{"formula": "glassy ZrTaHfOx (Zr:Ta:Hf = 62:24:14)", "xc": "r2SCAN+rVV10", "remark": "a learned potential made the glass", "phonon entropy at 300 K [k_B per atom]": 2.32, "phonon zero-point energy [meV per atom]": 69.5}
{"formula": "monoclinic Pb3(PO4)2", "sg": "C2/c", "lab value": "standard entropy = 84.45 cal/(mol K) (single crystal, 298 K)", "xc": "r2SCAN+rVV10", "vibrational entropy at 50 K [J/(mol K)]": 56, "vibrational entropy at 100 K [J/(mol K)]": 131, "vibrational entropy at 200 K [J/(mol K)]": 246, "vibrational entropy at 298 K [J/(mol K)]": 332, "vibrational entropy at 600 K [J/(mol K)]": 517, "vibrational entropy at 1000 K [J/(mol K)]": 671}
{"formula": "NiCu2Ba2F12", "sg": "P-1", "xc": "r2SCAN+U", "vibrational entropy at 50 K [J/(mol K)]": 37, "vibrational entropy at 100 K [J/(mol K)]": 124, "vibrational entropy at 200 K [J/(mol K)]": 296, "vibrational entropy at 298 K [J/(mol K)]": 432, "vibrational entropy at 600 K [J/(mol K)]": 704, "vibrational entropy at 1000 K [J/(mol K)]": 915}
{"formula": "kotulskite (palladium monotelluride) (PdTe)", "case": "(10-10) slab, 3.6 Å slab", "xc": "PBEsol+DMFT", "coefficient of the T-linear term in the electronic heat capacity [mJ/(mol K²)]": 3.462}
{"formula": "ZnNa2S2", "sg": "Ibam", "xc": "r2SCAN meta-GGA", "vibrational entropy at 50 K [J/(mol K)]": 18.0, "vibrational entropy at 100 K [J/(mol K)]": 57.0, "vibrational entropy at 200 K [J/(mol K)]": 122.5, "vibrational entropy at 298 K [J/(mol K)]": 167.5, "vibrational entropy at 600 K [J/(mol K)]": 252.0, "vibrational entropy at 1000 K [J/(mol K)]": 315.0}
{"formula": "VNbS4", "sg": "C2/m", "xc": "PBEsol+DMFT", "coefficient of the T-linear term in the electronic heat capacity [mJ/(mol K²)]": 24.030}
{"formula": "Cu3AgLi4F12", "sg": "Im-3", "xc": "r2SCAN+U", "ΔE_hull [meV per atom]": 43, "N(EF) [per eV per atom]": 0.48, "bare electronic specific heat coefficient γ [mJ/(mol K²)]": 22.8, "crystallographic density Dx [g/cm3]": 4.62}
{"formula": "Ni5MgBaP2", "sg": "P4/mmm", "xc": "PBEsol+DMFT", "coefficient of the T-linear term in the electronic heat capacity [mJ/(mol K²)]": 18.945}
{"formula": "TlYTe2", "sg": "C2/m", "xc": "PET-OMAD-S (machine-learned potential)", "average linear thermal expansion coefficient at 300 K [ppm/°C]": 19.39, "heat-capacity-weighted average of the mode Grüneisen parameters at 300 K": 1.647, "Cp(300 K) [J/(mol K)]": 100.84, "standard entropy at 298.15 K [J/(mol K)]": 201.80}
{"formula": "SnIrNi2", "sg": "P4/mmm", "xc": "r2SCAN meta-GGA", "ΔE_hull [meV per atom]": 49, "atomisation energy per atom [eV/atom]": 5.02, "N(EF) [per eV per atom]": 0.57, "bare electronic specific heat coefficient γ [mJ/(mol K²)]": 5.40, "crystallographic density Dx [g/cm3]": 12.97, "E_form (SOC) [eV/atom]": -0.088}
{"formula": "Au2Pd5Mn", "sg": "Pbam", "xc": "r2SCAN meta-GGA", "ΔE_hull [meV per atom]": 0.0, "atomisation energy per atom [eV/atom]": 4.07, "N(EF) [per eV per atom]": 0.54, "bare electronic specific heat coefficient γ [mJ/(mol K²)]": 10.24, "crystallographic density Dx [g/cm3]": 13.12, "E_form (SOC) [eV/atom]": -0.256}
{"formula": "ordered Ta2.5Nb0.5W2", "sg": "P4/mmm", "xc": "r2SCAN meta-GGA", "ΔE_hull [meV per atom]": 12, "atomisation energy per atom [eV/atom]": 7.88, "N(EF) [per eV per atom]": 0.88, "bare electronic specific heat coefficient γ [mJ/(mol K²)]": 10.30, "crystallographic density Dx [g/cm3]": 16.89, "E_form (SOC) [eV/atom]": -0.073}
{"formula": "doubly substituted Au5Sn (Au → Zn at 10 of 20 Au sites, Sn → Al at 1 of 4 Sn sites)", "xc": "r2SCAN meta-GGA", "remark": "it fails the test of stability", "relative formation volume [%]": 2.95, "enthalpy of formation [eV/atom]": -0.1585, "ΔE vs. competing phases [eV/atom]": 0.0625}
{"formula": "BiTl2NaF6", "sg": "C2/c", "case": "element: F", "xc": "r2SCAN, harmonic, at constant volume", "molar heat capacity at constant volume at 298 K (harmonic, r²SCAN) [J/(mol K)]": 232}
{"formula": "AlAu8Sc2", "sg": "Immm", "xc": "r2SCAN meta-GGA", "ΔE_hull [meV per atom]": 46, "atomisation energy per atom [eV/atom]": 4.10, "N(EF) [per eV per atom]": 0.28, "bare electronic specific heat coefficient γ [mJ/(mol K²)]": 7.3, "crystallographic density Dx [g/cm3]": 14.19, "E_form (SOC) [eV/atom]": -0.564}
{"formula": "perovskite NiLaO3", "sg": "R-3c", "case": "-1.5% biaxial strain parallel to (0001)", "lab value": "NiLaO3 (R-3c): Sommerfeld coefficient = 11.7 mJ/(mol K²) (on a single crystal)", "xc": "PBEsol+DMFT", "coefficient of the T-linear term in the electronic heat capacity [mJ/(mol K²)]": 8.775}